Within GGA-PBEsol, NaCrSi$_{2}$O$_{6}$ (C2/c) is found to have a site-resolved spin magnetic moment of Cr of 2.31 μ_B. Experiment gives it an ordered moment of 2.3 μB (for Cr).
Ba2TeO5 (C2) was studied in r²SCAN, where its elastic tensor component C$_{11}$ equals 71.7 GPa, its elastic tensor component C$_{12}$ equals 30.0 GPa, its elastic tensor component C$_{13}$ equals 24.5 GPa, its elastic tensor component C$_{22}$ equals 55.3 GPa, its elastic tensor component C$_{23}$ equals 45.6 GPa and its elastic tensor component C$_{33}$ equals 54.0 GPa.
Sc$_{3}$SnN (Pm$\bar{3}$m) was studied in r²SCAN, where its ε$_{2}$^inter(0.5 eV) equals 0.48, its ε$_{2}$^inter(0.75 eV) equals 4.3, its ε$_{2}$^inter(1 eV) equals 24, its ε$_{2}$^inter(1.25 eV) equals 32, its ε$_{2}$^inter(1.5 eV) equals 19 and its ε$_{2}$^inter(2 eV) equals 7.8.
Within SCAN+rVV10, Ba$_{5}$Al$_{6}$ (P$\bar{6}$m2) is found to have a ΔE$_{f}$ of -0.27 eV per atom.
BaAl$_{2}$HfO$_{6}$ (R32) was studied in LDA, where its hole effective mass (harmonic mean over directions) equals 1.050 m_e.
TlRe$_{3}$Se$_{4}$Cl$_{2}$ (P$\bar{1}$) (at 600 K) was studied in r²SCAN+rVV10, where its lattice thermal conductivity κ$_{L}$ equals 0.33 W/mK, its isotopically pure lattice thermal conductivity equals 0.34 W/mK, its lattice thermal conductivity κ$_{L}$ for 100 nm grains equals 0.31 W/mK, its lattice heat diffusivity equals 0.19 mm²/s, its volumetric heat capacity at constant volume equals 1.72 MJ/(m³ K) and its heat-capacity-weighted anharmonic linewidth (% of frequency) equals 5.0.
Within HSE, Hf$_{2}$IrPd (I4/mmm) is found to have a volume of 17.8 Å^3/atom.
La3ZnAlS7 (P63) was studied in HSE, where its electronic dielectric constant equals 5.84, its refr. index equals 2.42, its linear birefringence equals 0.079, its normal-incidence reflectance below the band gap equals 0.172 and its electronic polarizability volume equals 41.2 Å³ per formula unit.
CaMgP$_{2}$Se$_{6}$ (R3) was studied in r²SCAN+rVV10, where its volume equals 25.4 Å^3/atom.
Within r²SCAN, CaBi$_{4}$Cu$_{3}$O$_{12}$ (Im$\bar{3}$) is found to have a first-neighbor distance r(Cu–O) of 1.95 Å, a first-neighbor distance r(Bi–O) of 2.22 Å and a first-neighbor distance r(Ca–O) of 2.86 Å.
Within r²SCAN+rVV10, C$_{16}$H$_{18}$O$_{2}$ (C2/c) is found to have an average Bader charge of C of 0.10 e, an average Bader charge of H of 0.04 e and an average Bader charge of O of -1.16 e.
Within r²SCAN, CoPtGe (P2$_{1}$/m) is found to have a PDOS(E$_{F}$) of cobalt 3d orbitals per eV per atom of Co of 0.80, a PDOS(E$_{F}$) of platinum 5d orbitals per eV per atom of Pt of 0.22, a PDOS(E$_{F}$) of germanium 4s orbitals per eV per atom of Ge of 0.038 and a PDOS(E$_{F}$) of germanium 4p orbitals per eV per atom of Ge of 0.22.